Calculated properties

We ran r2SCAN+U+rVV10 on monoclinic FeSi₂O₆ (C2/c) and found that its volume is 11.9 Å³ per atom.
We ran CHGNet 0.3.0 (machine-learned potential) on cubic SrSnO3 (Pm-3m) and found that its volume is 13.9 Å³ per atom. Measurements on SrSnO3 (Pnma) find a volume of 13.07 Å³/atom (diffraction).
We ran MACE-MPA-0+D3(BJ) (machine-learned potential) on monoclinic ScSbTi₄O₁₁ (Cm) and found that its volume is 12.1 Å³ per atom.
When trigonal SbAl₃N₂P₂ (P3m1) is calculated with r2SCAN meta-GGA, the volume is 15.7 Å³ per atom.
We ran r2SCAN meta-GGA on rhombohedral Sc₂Ru₃Co (R3̄m) (+2% uniaxial deformation along [0001]) and found that its volume is 15.7 Å³ per atom.
When orthorhombic Sn₂C₃ (Imma) is calculated with rVV10, the volume is 19.5 Å³ per atom.
When monoclinic NiCu₂Sn₄ (C2/m) (-1% uniaxial deformation along [001]) is calculated with PET-OMat-S (machine-learned potential), the volume is 19.4 Å³ per atom.
We ran GGA-PBEsol on tetragonal VMo₃Cu₄Al₄ (I4mm) (pressure: 8 GPa) and found that its volume is 13.1 Å³ per atom.
When TlLaGe2O6 (C2/c) is calculated with r2SCAN meta-GGA, the volume is 16.1 Å³ per atom.
We ran r2SCAN meta-GGA on hexagonal TiMoN₂ (P6₃/mmc) and found that its volume is 9.7 Å³ per atom.
When LaGa2Ge2 (P-3m1) is calculated with r2SCAN meta-GGA, the volume is 22.8 Å³ per atom.
We ran r2SCAN meta-GGA on orthorhombic ordered BaYSb₀.₂₅As₀.₇₅ (Amm2) and found that its volume is 32.6 Å³ per atom.
When Sr2Ag2Ge (C2/c) is calculated with r2SCAN meta-GGA, the volume is 25.8 Å³ per atom.
We ran PET-MAD-S 1.6 (machine-learned potential) on B2 NiTi (Pm3̄m) (pressure: 4 GPa) and found that its volume is 13.0 Å³ per atom. In experiments on NiTi (P21/m) at ambient pressure, the volume is 13.69 Å³/atom (diffraction).
We ran r2SCAN meta-GGA on orthorhombic V₆MnCo (Cmmm) (P4/mmm-ordered) and found that its volume is 12.2 Å³ per atom.
When orthorhombic HfGaAl (Imma) is calculated with r2SCAN meta-GGA, the volume is 16.7 Å³ per atom.
When tetragonal Rb₂Sc₂Sb₂S (I4/mmm) is calculated with PET-MAD-S 1.6 (machine-learned potential), the volume is 32.3 Å³ per atom.
We ran PET-OMAD-S (machine-learned potential) on monoclinic AlMo (C2/m) and found that its volume is 15.0 Å³ per atom.
When trigonal TiAs₂O₆Cl₂ (P3̄) is calculated with DFT-LDA, the volume is 18.5 Å³ per atom.
We ran Stillinger-Weber (force field) on rhombohedral ordered Cd₀.₈Zn₀.₂S₀.₈Se₀.₂ (R3m) (biaxially strained by +2.4% in the (0001) plane) and found that its volume is 25.3 Å³ per atom.
When monoclinic Ba₄CoS₅ (P2₁/c) is calculated with r2SCAN meta-GGA, the volume is 29.7 Å³ per atom.
We ran HSE06 hybrid DFT on tetragonal AuIn (I4₁/amd) and found that its volume is 20.4 Å³ per atom.
When monoclinic Ba₂Cu₂Cd₂S₅ (C2/m) is calculated with r2SCAN+rVV10, the volume is 22.6 Å³ per atom.
When monoclinic Cu₂CSe₃ (P2) is calculated with r2SCAN+rVV10, the volume is 17.8 Å³ per atom.